Hydrogen
Ionization energy: 1312 kJ/mol

Cobalt
Ionization energy: 760 kJ/mol

Krypton
Ionization energy: 1351 kJ/mol

Helium
Ionization energy: 2372 kJ/mol

Aluminum
Ionization energy: 578 kJ/mol

Silver
Ionization energy: 731 kJ/mol

Phosphorus
Ionization energy: 1012 kJ/mol

Iridium
Ionization energy: 865 kJ/mol

Xenon
Ionization energy: 1170 kJ/mol

Praseodymium
Ionization energy: 528 kJ/mol